- Ca2B2O5 (P21/c, 36 atoms per cell, diffraction): unit cell volume (lab-measured) 431 Å³
- Ba2HfS4 (I4/mmm, 14 atoms per cell, powder X-ray diffraction): unit cell volume (lab-measured) 370 Å³